First-principles data

crystal  space group  method  result  experiment
molybdenum hemicarbide  #162  DFT (r2SCAN)  superconducting energy gap 2.5 meV; relative spread of SC gap values 30 %; London magnetic penetration depth 60 nm; coherence length ξ 17 nm; renormalized Sommerfeld coefficient γ0(1 + λep) 9.1 mJ/(K² mol of formula units); N(EF) for both spins 0.64 per eV per atom  Mo2C (α-Mo2C, orthorhombic, carbon ordered, Pbcn): Sommerfeld coefficient 6.81 mJ/(mol K²)
Pt₅La  #191  DFT (r2SCAN)  superconducting energy gap 0.062 meV; London magnetic penetration depth 48 nm; coherence length ξ 1200 nm; renormalized Sommerfeld coefficient γ0(1 + λep) 13 mJ/(K² mol of formula units); N(EF) for both spins 0.64 per eV per atom; unscreened plasma energy ħω_pl 5.0 eV  Sommerfeld coefficient 13.98 mJ/(mol K²) (CaCu5 type, polycrystal, low-temperature calorimetry)
AlB2-type niobium diboride  -  DFT (r2SCAN)  superconducting energy gap 2.0 meV; relative spread of SC gap values 50 %; London magnetic penetration depth 31 nm; coherence length ξ 53 nm; renormalized Sommerfeld coefficient γ0(1 + λep) 4.2 mJ/(K² mol of formula units); N(EF) for both spins 0.33 per eV per atom  Sommerfeld coefficient 2.22 mJ/(mol K²) (roughly, below 10 K, by relaxation calorimetry, on a polycrystal)
Ni₂La₃B₂N₃  #139  DFT (r2SCAN)  superconducting energy gap 0.21 meV; relative spread of SC gap values 69 %; London magnetic penetration depth 57 nm; coherence length ξ 360 nm; renormalized Sommerfeld coefficient γ0(1 + λep) 12 mJ/(K² mol of formula units); N(EF) for both spins 0.35 per eV per atom  Sommerfeld coefficient 26 mJ/(mol K²) (roughly, with some nitrogen vacancies, from the low-temperature heat capacity, on a polycrystal)